{"formula": "Ag5SbS4", "sg": "Cmc21", "xc": "r2SCAN", "ΔHf [eV per atom]": -0.18}
{"formula": "Mg5Bi", "case": "slab cut parallel to the (10-10) plane, ~8 Å thick ({11-20} of the parent hexagonal lattice)", "xc": "PBEsol", "electron work function [eV]": 3.46}
{"formula": "Na3ScNp2Se6", "sg": "C2/m", "case": "Mössbauer signal from 237Np nuclei", "xc": "r2SCAN+rVV10", "Np isomer shift relative to NpAl2 [mm/s]": 21}
{"formula": "Cr2SnO6", "sg": "P4_2/mnm", "xc": "r2SCAN+U", "largest atom-resolved magnetic moment [μB]": 1.86, "Js [T]": 0.50, "magnitude of the spin polarisation of the Fermi-level density of states [%]": 100, "energetic preference for ferromagnetism over the lowest-lying alternative ordering [meV per magnetic atom]": 32}
{"formula": "phenakite-type Li2BeF4", "xc": "r2SCANh", "a [angstrom]": 13.232, "lattice constant c [angstrom]": 8.839, "lab value": "a = 13.29, c = 8.91 Å (diffraction)"}
{"formula": "CaCoFeF6", "sg": "P4_2nm", "case": "absolute temperature 300 K", "xc": "r2SCAN+U", "cutoff frequency for 50% of the phonon heat transport [cm^-1]": 65, "cutoff frequency for 90% of the phonon heat transport [cm^-1]": 212}
{"formula": "Ca2HfO4", "sg": "Pbam", "xc": "r2SCAN", "shear modulus [GPa]": 75.9, "elastic modulus (E) [GPa]": 192, "ν": 0.27, "D_calc [g/cm³]": 5.84, "incompressibility K [GPa]": 135, "A^U": 0.48}
{"formula": "TiFeCo4", "sg": "F-43m", "xc": "PET-OMat-S (machine-learned potential)", "ΔHf [eV per atom]": -0.15}
{"formula": "GaH4Br", "sg": "P1", "xc": "r2SCAN+rVV10", "computed band gap [eV]": 3.16}
{"formula": "La4YTi4N10", "sg": "I4/mmm", "xc": "HSE06", "ΔHf [eV per atom]": -1.58}
{"formula": "orthorhombic perovskite YGaO3", "case": "interstitial oxygen (O_i)", "xc": "r2SCAN with HSE06 band edges", "no. of unpaired e⁻ (charge +2)": 0.00, "no. of unpaired e⁻ (charge +1)": 1, "no. of unpaired e⁻ (charge 0)": 0.00, "no. of unpaired e⁻ (charge -2)": 0.00}
{"formula": "RbMoF6", "sg": "Immm", "xc": "HSE06", "max abs(m) in Mo atomic spheres [μB]": 0.53}
{"formula": "C8H9F8N4NiP", "sg": "C2/c", "xc": "r2SCAN+rVV10", "slope of Eg versus pressure [meV/GPa]": -112, "computed dE_g/d ln V [eV]": 3.21, "computed V(∂Eg^dir/∂V) [eV]": 2.81, "logarithmic volume derivative of the magnetic moment": -0.10, "incompressibility K [GPa]": 28.8}
{"formula": "HoHO", "sg": "F-43m", "xc": "r2SCAN", "largest electro-optic tensor element rij [pm/V]": 3.10, "maximum electro-optic figure of merit n³r [pm/V]": 28.9, "maximum electro-optic figure of merit n³r/ε (ε along the field) [pm/V]": 1.97, "refractive index": 2.104}
{"formula": "HfSiS(001) [P4/nmm]/AgGaS2(103) [I-42d] Schottky contact", "xc": "r2SCAN+rVV10 with HSE06 band edges", "remark": "this method failed a lab check: a barrier's change between two metals on one substrate", "barrier height ΦBn [eV]": 0.31, "barrier height ΦBp [eV]": 1.96}
{"formula": "PbGeAs2", "sg": "I-42d", "xc": "r2SCAN", "remark": "doubtful: differences from other cells or methods may come from unequal k-meshes, smearings or other settings", "wavenumber of the lowest-lying optical phonon at the Brillouin zone centre (negative if imaginary) [cm^-1]": 38.21}